Simulation summary

PET-MAD, harmonic (on a structure that the potential relaxed and DFT didn't) run on magnesium copper arsenide MgCuAs [Cmcm] finished: upper-to-lower edge frequency ratio of the lowest phonon band gap (machine-learning potential, 1 if no gap) = 1.19, ZPE (MLIP) = 29.4 meV atom⁻¹, MLIP vibrational entropy S_vib at 298 K = 104.4 J/(mol K), harmonic heat capacity at 298 K by a learned potential = 70.8 J/(mol K)
PBE run on potassium chloride KCl finished: αV/3 (300 K) = 40.33 ×10⁻⁶ K⁻¹, macroscopic Grüneisen parameter at 300 K = 1.603, heat capacity at 300 K under constant pressure = 51.52 J/(mol K), standard entropy at 298.15 K = 85.36 J/(mol K) [expt.: linear thermal expansion coefficient 37.4 10⁻⁶/K (single crystal), Grüneisen parameter 1.6 (298.15 K, thermodynamic), heat capacity 51.3 J/(mol K) (298 K), standard entropy 82.59 J/(mol K) (298.15 K)]
PET-OMAD, quasi-harmonic to first order, at constant pressure (on a structure that the potential relaxed and DFT didn't) run on thallium fluoride TlF3 [Pnma] finished: heat capacity at constant pressure at 300 K by a learned potential = 92.0 J/(mol K)
PBEsol run on Cd4TeS3 [P-43m] finished: αV/3 (300 K) = 4.337 ×10⁻⁶ K⁻¹, macroscopic Grüneisen parameter at 300 K = 0.497, heat capacity at 300 K under constant pressure = 188.56 J/(mol K), standard entropy at 298.15 K = 314.80 J/(mol K)